First-principles data

Within r2SCAN, Sr2(PF6)2ClF [C2] is found to have a V/N of 14.5 Å³ per atom. InOBr (indium oxybromide) [Pmmn] was studied in r2SCAN, where its V/N equals 22.2 Å³ per atom. NaIO3 [Pnma] was studied in r2SCAN+rVV10, where its V/N equals 14.3 Å³ per atom. Measurements on it find a volume of 14.94 Å³/atom (diffraction). Within PBE, the La-Ir-Zn compound LaIr3Zn4 [P4/mmm] is found to have a V/N of 18.6 Å³ per atom.